{"formula": "In₂Al₄AsP₃Sb₂", "sg": "C2", "xc": "r²SCAN", "lattice constant a [Å]": 5.866, "lattice constant b [Å]": 17.62, "lattice constant c [Å]": 5.866, "density [g/cm³]": 4.101, "mean distance to the nearest neighbour [Å]": 2.482, "β of the conventional cell [°]": 90.46}
{"formula": "tetragonal perovskite potassium manganese fluoride", "sg": "I4/mcm", "case": "substitutional Cu on the Mn site, substitution level 1/8", "xc": "r²SCAN", "lattice constant a [Å]": 5.880, "lattice constant c [Å]": 8.267, "mean distance from the doped site to its 6 nearest neighbours [Å]": 2.064, "change in volume per atom [%]": -1.280}
{"formula": "Y₃RhNi", "sg": "P2₁/m", "xc": "r²SCAN", "lattice constant a [Å]": 7.392, "lattice constant b [Å]": 3.973, "lattice constant c [Å]": 8.289, "density [g/cm³]": 6.180, "mean distance to the nearest neighbour [Å]": 2.799, "β of the conventional cell [°]": 109.0}
{"formula": "chalcopyrite cadmium tin arsenide", "xc": "GGA-PBE", "lattice constant a [Å]": 6.216, "lattice constant c [Å]": 12.187, "observed": "a = 6.092 Å (chalcopyrite, X-ray diffraction)"}
{"formula": "halite (sodium chloride)", "xc": "revTPSS", "lattice constant a [Å]": 5.658, "observed": "a = 5.604 Å (293 K, diffraction)"}
{"formula": "TiTaW₂", "sg": "F4̄3m", "xc": "r²SCAN", "lattice constant a [Å]": 6.404, "density [g/cm³]": 15.08, "mean distance to the nearest neighbour [Å]": 2.773}
{"formula": "wurtzite aluminum nitride", "xc": "r²SCAN+D4", "lattice constant a [Å]": 3.099, "lattice constant c [Å]": 4.963, "observed": "a = 3.111 Å (wurtzite)"}
{"formula": "Cs3Bi2Br9", "sg": "P-3m1", "xc": "PBE0", "lattice constant a [Å]": 8.149, "lattice constant c [Å]": 10.025, "observed": "a = 7.967, c = 9.842 Å (layered vacancy-ordered perovskite, 300 K, powder XRD)"}
{"formula": "LaAu₇Zn₅", "sg": "C2", "case": "substitutional Cu on the Au site (next to 9 Au, 1 La and 4 Zn), substitution level 1/14", "xc": "r²SCAN", "lattice constant a [Å]": 10.47, "lattice constant b [Å]": 9.182, "lattice constant c [Å]": 5.223, "mean distance from the doped site to its 14 nearest neighbours [Å]": 3.014, "change in volume per atom [%]": -1.079}
{"formula": "anglesite (lead(II) sulfate)", "xc": "r²SCAN+D3", "lattice constant a [Å]": 8.430, "lattice constant b [Å]": 5.382, "lattice constant c [Å]": 6.948, "observed": "a = 8.48 Å (synchrotron powder XRD, on the paper's own axes)"}
{"formula": "ordered Mo₀.₇₅W₀.₂₅N", "sg": "P6̄m2", "xc": "r²SCAN", "lattice constant a [Å]": 5.719, "lattice constant c [Å]": 2.857, "density [g/cm³]": 10.83, "mean distance to the nearest neighbour [Å]": 2.159, "shortest distance from W to its first shell of neighbours [Å]": 2.166, "longest distance from W to its first shell of neighbours [Å]": 2.166}
{"formula": "L12 CrPt3", "sg": "Pm-3m", "xc": "GGA-PBE", "lattice constant a [Å]": 3.915, "observed": "a = 3.873 Å (diffraction)"}
{"formula": "AuCuF₆", "sg": "P2₁/c", "xc": "GGA-PBEsol", "lattice constant a [Å]": 5.375, "lattice constant b [Å]": 5.503, "lattice constant c [Å]": 9.383, "density [g/cm³]": 5.467, "mean distance to the nearest neighbour [Å]": 1.951, "β of the conventional cell [°]": 124.9}
{"formula": "HfNbCN", "sg": "P3m1", "case": "substitutional Mo on the Hf site (next to 6 N), Mo doping level: 12.5%", "xc": "r²SCAN", "lattice constant a [Å]": 3.103, "lattice constant c [Å]": 10.88, "mean distance from the doped site to its 6 nearest neighbours [Å]": 2.234, "change in volume per atom [%]": -0.960}
{"formula": "In2SnSe", "sg": "I-42d", "xc": "r²SCAN", "lattice constant a [Å]": 6.377, "lattice constant c [Å]": 13.03, "density [g/cm³]": 5.356, "mean distance to the nearest neighbour [Å]": 2.778}
{"formula": "AcGaF₆", "sg": "R3̄m", "case": "under 8 GPa pressure", "xc": "r²SCAN", "lattice constant a [Å]": 6.991, "lattice constant c [Å]": 6.814, "density [g/cm³]": 7.094, "mean distance to the nearest neighbour [Å]": 1.952}
{"formula": "IrCuAl₂", "sg": "Fm3̄m", "case": "substitutional Ga on the Al site, substitution level 1/16", "xc": "r²SCAN", "lattice constant a [Å]": 5.974, "mean distance from the doped site to its 8 nearest neighbours [Å]": 2.592, "change in volume per atom [%]": 0.167}
{"formula": "TlAgTe₂", "sg": "I4̄m2", "xc": "vdW-DF2", "lattice constant a [Å]": 3.816, "lattice constant c [Å]": 19.205, "observed": "a = 3.92, c = 15.22 Å (298 K)"}
{"formula": "alpha-oxygen", "xc": "HSE06+D3", "lattice constant a [Å]": 6.044, "lattice constant b [Å]": 3.435, "lattice constant c [Å]": 4.319, "density [g/cm³]": 1.407, "mean distance to the nearest neighbour [Å]": 1.209, "β of the conventional cell [°]": 122.6, "observed": "density 1.53 g/cm³ (α, crystallographic)"}
{"formula": "SrGeF6", "sg": "R-3", "xc": "GGA-PBEsol", "lattice constant a [Å]": 5.513, "lattice constant c [Å]": 14.61, "density [g/cm³]": 3.554, "mean distance to the nearest neighbour [Å]": 1.885}
{"formula": "UFe₄Si₄", "sg": "I4/m", "case": "ε_biax = +2.4% in the (001) plane", "xc": "GGA-PBEsol", "remark": "not the ground state", "lattice constant a [Å]": 7.744, "lattice constant c [Å]": 4.055, "density [g/cm³]": 7.836, "mean distance to the nearest neighbour [Å]": 2.346, "longest distance from U to its first shell of neighbours [Å]": 3.191}
{"formula": "V₅MnSi₂", "sg": "P4̄m2", "case": "uniaxially strained by -0.75% along [001]", "xc": "r²SCAN", "lattice constant a [Å]": 4.621, "lattice constant c [Å]": 4.599, "density [g/cm³]": 6.184, "mean distance to the nearest neighbour [Å]": 2.369, "shortest distance from Mn to its first shell of neighbours [Å]": 2.300, "longest distance from Mn to its first shell of neighbours [Å]": 2.828}
{"formula": "K₂AgIrCl₆", "sg": "P3̄m1", "case": "uniaxially strained by -0.5% along [11̄00]", "xc": "HSE", "lattice constant a [Å]": 6.955, "lattice constant c [Å]": 6.881, "density [g/cm³]": 3.392, "mean distance to the nearest neighbour [Å]": 2.574, "shortest distance from Cl to its first shell of neighbours [Å]": 2.354, "longest distance from Cl to its first shell of neighbours [Å]": 2.354}
{"formula": "NiAg₂Cu₅", "sg": "R3m", "xc": "r²SCAN", "remark": "doubtful: the k-mesh, or the interpolation on it, may be too coarse", "lattice constant a [Å]": 2.652, "lattice constant c [Å]": 50.84}